DFT results

| compound | space group | method | cell volume per atom [Å3/atom] | observed |
|---|---|---|---|---|
| CuMoO4 | P2/c, monoclinic | SevenNet-l3i5 (machine-learned potential) | 11.4 | CuMoO4 (P-1): volume 12.68 Å³/atom (diffraction) |